Computed values

At the r²SCAN+rVV10 level, Cs2PdI2Br4 (I4/mmm) (at 300 K) shows a lattice thermal conductivity κ<sub>L</sub> of 0.46 W/m-K, a κ<sub>lat</sub> without phonon-isotope scattering of 0.46 W/m-K, a κ<sub>L</sub> at 100 nm grain size of 0.43 W/m-K, a thermal diffusivity α (lattice only) of 0.39 mm²/s, a volumetric specific heat at constant volume of 1.16 MJ/(m³ K) and a heat-capacity-weighted relative anharmonic linewidth (% of phonon frequency) of 7.4.

According to r²SCAN+rVV10, Cs<sub>4</sub>HClF<sub>2</sub> (P2/m) has a Cs–F nearest-neighbor distance of 2.97 angstrom, a Cs–H nearest-neighbor distance of 3.24 angstrom and a Cs–Cl nearest-neighbor distance of 3.33 angstrom.

At the DFT (r2SCAN) level, ZrRhSn (P-62c) shows a phonon cutoff frequency of 247 cm^-1, an average phonon frequency of 144 cm^-1, a Debye temperature from the first moment of the phonon density of states of 277 K, a largest phonon DOS gap of 0 cm^-1, a zero-point vibrational energy (ZPVE) of 26.9 meV atom⁻¹ and a constant-volume specific heat (Cv, 298 K) of 0.229 J/(g K).

At the r²SCAN+rVV10 level, Sb3AsS6 (Pmc21) shows an electron mass parallel to the a-axis of 0.20 m_e, an effective electron mass in the b direction of 0.94 m_e and an electron m* (∥ c) of 2.0 m_e.

According to r²SCAN+rVV10, the Ta<sub>2</sub>O<sub>5</sub>(100) (C2/c)/BiGaO<sub>3</sub>(010) (Pcca) interface has a work of separation W<sub>sep</sub> of 0.37 J m⁻², a shortest nearest-neighbour distance across the interface of 2.80 angstrom and an interfacial dipole of 0.16 eV.

At the r²SCAN+rVV10 level, C14H12CoN8 (P-1) shows a number of electrons in occupied 1s states per H atom of 0.7 and an occupied H 1s band centre relative to the VBM of -6.29 eV.

According to DFT (r2SCAN), Sr<sub>2</sub>Ni<sub>4</sub>ZnGe<sub>3</sub> (P-4m2) has a number of electrons in occupied 4p states per Ge atom of 3.4 and a band center ε_4p − E<sub>F</sub> of occupied Ge states of -2.99 eV.

According to DFT (LDA), NiCu<sub>2</sub>In (P4/mmm) (at the lattice parameters of NiCu<sub>2</sub>Al) has a net magnetization of 0.00 μB per atom.

At the r²SCAN+rVV10 level, Gd3O4 (C2/m) shows a net magnetization of 0.00 μB per atom.

According to SevenNet-l3i5 (machine-learned potential), TiAl<sub>2</sub>Si (I4/mmm) (at the lattice parameters of ZrAl<sub>2</sub>Si) has a lowest q = 0 optical phonon frequency ν<sub>opt</sub> (minus sign if imaginary) of 80.75 cm^-1.

At the DFT (r2SCAN) level, Ba<sub>2</sub>CaIrO<sub>6</sub> (Fm-3m) (at a temperature of 600 K) shows a lattice thermal conductivity κ<sub>L</sub> of 1.3 W/m-K, a κ<sub>lat</sub> without phonon-isotope scattering of 1.3 W/m-K, a κ<sub>L</sub> at 100 nm grain size of 1.3 W/m-K, a thermal diffusivity α (lattice only) of 0.51 mm²/s, a volumetric specific heat at constant volume of 2.66 MJ/(m³ K) and a heat-capacity-weighted relative anharmonic linewidth (% of phonon frequency) of 7.1.

At the r²SCAN+rVV10 level, C<sub>16</sub>H<sub>15</sub>NO<sub>5</sub>S (P-1) shows an E(VB) − E(VB−1) of 0.17 eV.

According to r²SCAN+rVV10, C<sub>6</sub>H<sub>12</sub>CaN<sub>4</sub>O<sub>9</sub>S<sub>2</sub> (P-1) has a Bader partial charge averaged over Ca sites of 1.69 e, a Bader partial charge averaged over C sites of 0.27 e, a Bader partial charge averaged over O sites of -1.37 e, a Bader partial charge averaged over N sites of -0.82 e, a Bader partial charge averaged over H sites of 0.45 e and a Bader partial charge averaged over S sites of 3.44 e.

According to DFT (r2SCAN), NbVW2 (F-43m) has an a-axis length of 6.309 angstrom, a mass per unit volume of 13.53 g/cm3 and a mean distance to the closest neighbouring atom of 2.732 angstrom.

At the DFT (r2SCAN) level, permingeatite (Cu<sub>3</sub>SbSe<sub>4</sub>) shows an average volume per atom of 22.6 Å3/atom. Experiment gives Cu3SbSe4 (I-42m) a volume of 22.59 Å³/atom (diffraction).

At the hybrid DFT (HSE06) level, FrTlI<sub>2</sub> (R-3m) shows an average volume per atom of 53.2 Å3/atom.